Computed values

compound	symmetry	theory	formation enthalpy [eV atom⁻¹]	experiment
CuHgO₆Se₂	No. 14	vdW-DF3-opt2	-0.7	-
Y2Ge2O7	P-1	DFT (r2SCAN)	-2.8	-
ErPt2	Fd-3m	rev-vdW-DF2	-1.1	formation enthalpy = -323.3 kJ/mol (powder, direct synthesis calorimetry)
ClCoHO	No. 186	r2SCAN+U+rVV10	-1.1	-